DFT results

[r²SCAN+rVV10] cubic titanium tin telluride (Ti4SnTe8) (F-43m, cubic): energy above hull (E_hull) = 50 meV atom⁻¹, cohesive energy of the solid = 4.04 eV atom⁻¹, density of states at the Fermi energy = 0.44 per eV per atom, Sommerfeld parameter γ from the bare DOS at EF = 13.5 mJ/(mol K²), density = 5.94 g/cm³, E_form (SOC) = -0.709 eV atom⁻¹
[PBEsol+DMFT] (110) tetragonal intermetallic RuPt2Ni2Al5 surface (P4mm, tetragonal), 6.4 Å slab: Sommerfeld constant = 12.02 mJ/(mol K²)
[r2SCAN] orthorhombic intermetallic Mg2Au5Zn (Pbam, orthorhombic): energy above hull (E_hull) = 5 meV atom⁻¹, cohesive energy of the solid = 3.16 eV atom⁻¹, density of states at the Fermi energy = 0.26 per eV per atom, Sommerfeld parameter γ from the bare DOS at EF = 4.88 mJ/(mol K²), density = 13.48 g/cm³, E_form (SOC) = -0.422 eV atom⁻¹
[r2SCAN] tetragonal intermetallic RhCuAg (P4/nmm, tetragonal): energy above hull (E_hull) = 70 meV atom⁻¹, cohesive energy of the solid = 4.00 eV atom⁻¹, density of states at the Fermi energy = 0.60 per eV per atom, Sommerfeld parameter γ from the bare DOS at EF = 4.29 mJ/(mol K²), density = 10.71 g/cm³
[r2SCAN] hexagonal rhenium boride (Re7B3) (P63mc, hexagonal): energy above hull (E_hull) = 12 meV atom⁻¹, cohesive energy of the solid = 7.38 eV atom⁻¹, density of states at the Fermi energy = 0.47 per eV per atom, Sommerfeld parameter γ from the bare DOS at EF = 11.2 mJ/(mol K²), density = 18.63 g/cm³, E_form (SOC) = -0.203 eV atom⁻¹ [expt.: Sommerfeld coefficient = 21.5 mJ/(mol K²) (from the heat capacity, on a polycrystal), density = 18.63 g/cm³ (hexagonal, theoretical density)]
[PBEsol+DMFT] NiTi (P21/m), +2.4% shear strain between [100] and [010]: Sommerfeld constant = 2.842 mJ/(mol K²)
[PBEsol+DMFT] trigonal VHf2S2Se4 (P-3m1, trigonal), ε_[0001] = +0.8%, uniaxial: Sommerfeld constant = 28.683 mJ/(mol K²)
[PBEsol+DMFT] tetragonal strontium niobium oxide (Sr2NbO4) (I4/mmm, tetragonal), ε_[110] = +1%, uniaxial: Sommerfeld constant = 12.838 mJ/(mol K²)
[r2SCAN] tetragonal scandium titanium tin carbide (ScTi2SnC) (P4/mmm, tetragonal): energy above hull (E_hull) = 84 meV atom⁻¹, cohesive energy of the solid = 5.56 eV atom⁻¹, density of states at the Fermi energy = 0.60 per eV per atom, Sommerfeld parameter γ from the bare DOS at EF = 7.10 mJ/(mol K²), density = 5.53 g/cm³, E_form (SOC) = -0.706 eV atom⁻¹
[r2SCAN] orthorhombic niobium iron arsenide (NbFeAs) (Pnma, orthorhombic): vibrational entropy at 50 K = 7.2 J/(mol K), vibrational entropy at 100 K = 27.9 J/(mol K), vibrational entropy at 200 K = 66.3 J/(mol K), vibrational entropy at 298 K = 93.0 J/(mol K), vibrational entropy at 600 K = 143.4 J/(mol K), vibrational entropy at 1000 K = 181.2 J/(mol K)
[r2SCAN] Sr5Pd3 (I4/mcm): energy above hull (E_hull) = 24 meV atom⁻¹, cohesive energy of the solid = 3.15 eV atom⁻¹, density of states at the Fermi energy = 0.46 per eV per atom, Sommerfeld parameter γ from the bare DOS at EF = 8.64 mJ/(mol K²), density = 5.02 g/cm³
[r²SCAN+rVV10] tetragonal Au2SiTe4 (I-42m, tetragonal): energy above hull (E_hull) = 104 meV atom⁻¹, cohesive energy of the solid = 3.19 eV atom⁻¹, density of states at the Fermi energy = 0.54 per eV per atom, Sommerfeld parameter γ from the bare DOS at EF = 8.89 mJ/(mol K²), density = 7.53 g/cm³, E_form (SOC) = 0.022 eV atom⁻¹
[PBEsol+DMFT] hexagonal intermetallic Sc3Zr3VBi2 (P-62m, hexagonal): Sommerfeld constant = 26.937 mJ/(mol K²)
[PBEsol+DMFT] rhombohedral intermetallic SrCaIrRh3 (R3m, rhombohedral): Sommerfeld constant = 18.342 mJ/(mol K²)
[PBEsol+DMFT] trigonal hafnium nickel phosphide (HfNi2P2) (P-3m1, trigonal): Sommerfeld constant = 11.240 mJ/(mol K²)
[PBEsol+DMFT at 600 K with a fixed double counting, paramagnetic] monoclinic iron monogermanide: DMFT gap in the paramagnetic phase = 0.0 eV, DFT+DMFT mass enhancement factor = 2.77, coefficient of the T-linear electronic heat capacity per formula unit in DMFT = 33.1 mJ/(mol K²), largest instantaneous local magnetic moment along one axis from DMFT = 2.11 Bohr magnetons, long-lived local magnetic moment (DMFT) = 1.33 Bohr magnetons [expt.: FeGe (P213): Sommerfeld coefficient = 10.6 mJ/(mol K²) (at low temperatures, from the heat capacity, on single crystals); FeGe (hexagonal kagome (CoSn type), P6/mmm): band gap = 0 eV (metallic, no gap)]
[r2SCAN] tetragonal lanthanum cobalt silver carbide (La2CoAgC) (P4/mmm, tetragonal): energy above hull (E_hull) = 0.0 meV atom⁻¹, cohesive energy of the solid = 4.87 eV atom⁻¹, density of states at the Fermi energy = 0.45 per eV per atom, Sommerfeld parameter γ from the bare DOS at EF = 5.30 mJ/(mol K²), density = 7.10 g/cm³
[r2SCAN] rhombohedral strontium lanthanum niobium oxide (Sr3LaNb3O12) (R3, rhombohedral): vibrational entropy at 50 K = 34 J/(mol K), vibrational entropy at 100 K = 122 J/(mol K), vibrational entropy at 200 K = 293 J/(mol K), vibrational entropy at 298 K = 431 J/(mol K), vibrational entropy at 600 K = 722 J/(mol K), vibrational entropy at 1000 K = 954 J/(mol K)
[r²SCAN+U] monoclinic barium copper iron fluoride (BaCuFeF7) (Cc, monoclinic): heat capacity at constant volume (50 K) = 49 J/(mol K), heat capacity at constant volume (100 K) = 114 J/(mol K), heat capacity at constant volume (200 K) = 186 J/(mol K), heat capacity at constant volume (298 K) = 215 J/(mol K), heat capacity at constant volume (600 K) = 240 J/(mol K), heat capacity at constant volume (1000 K) = 246 J/(mol K)
[r2SCAN] orthorhombic nickel platinum germanide (NiPt6Ge) (Fmmm, orthorhombic): energy above hull (E_hull) = 77 meV atom⁻¹, cohesive energy of the solid = 5.46 eV atom⁻¹, density of states at the Fermi energy = 0.75 per eV per atom, Sommerfeld parameter γ from the bare DOS at EF = 14.08 mJ/(mol K²), density = 18.33 g/cm³, E_form (SOC) = -0.117 eV atom⁻¹
[r2SCAN] tetragonal intermetallic Sr2Ga3Al4Sn (P-4m2, tetragonal): energy above hull (E_hull) = 63 meV atom⁻¹, cohesive energy of the solid = 3.33 eV atom⁻¹, density of states at the Fermi energy = 0.22 per eV per atom, Sommerfeld parameter γ from the bare DOS at EF = 5.1 mJ/(mol K²), density = 4.51 g/cm³, E_form (SOC) = -0.353 eV atom⁻¹
[r2SCAN] tetragonal intermetallic LaRh4In6 (I-42m, tetragonal): energy above hull (E_hull) = 66 meV atom⁻¹, cohesive energy of the solid = 4.18 eV atom⁻¹, density of states at the Fermi energy = 0.52 per eV per atom, Sommerfeld parameter γ from the bare DOS at EF = 13.4 mJ/(mol K²), density = 8.63 g/cm³
[r²SCAN+U] orthorhombic titanium vanadium oxide (TiVO4) (Pmn21, orthorhombic): vibrational entropy at 50 K = 3.0 J/(mol K), vibrational entropy at 100 K = 17.4 J/(mol K), vibrational entropy at 200 K = 57.6 J/(mol K), vibrational entropy at 298 K = 96.0 J/(mol K), vibrational entropy at 600 K = 183.6 J/(mol K), vibrational entropy at 1000 K = 255.6 J/(mol K)
[r2SCAN] rhombohedral intermetallic Mg4RhPt2Au (R-3m, rhombohedral): energy above hull (E_hull) = 32 meV atom⁻¹, cohesive energy of the solid = 4.10 eV atom⁻¹, density of states at the Fermi energy = 0.46 per eV per atom, Sommerfeld parameter γ from the bare DOS at EF = 8.64 mJ/(mol K²), density = 10.44 g/cm³, E_form (SOC) = -0.702 eV atom⁻¹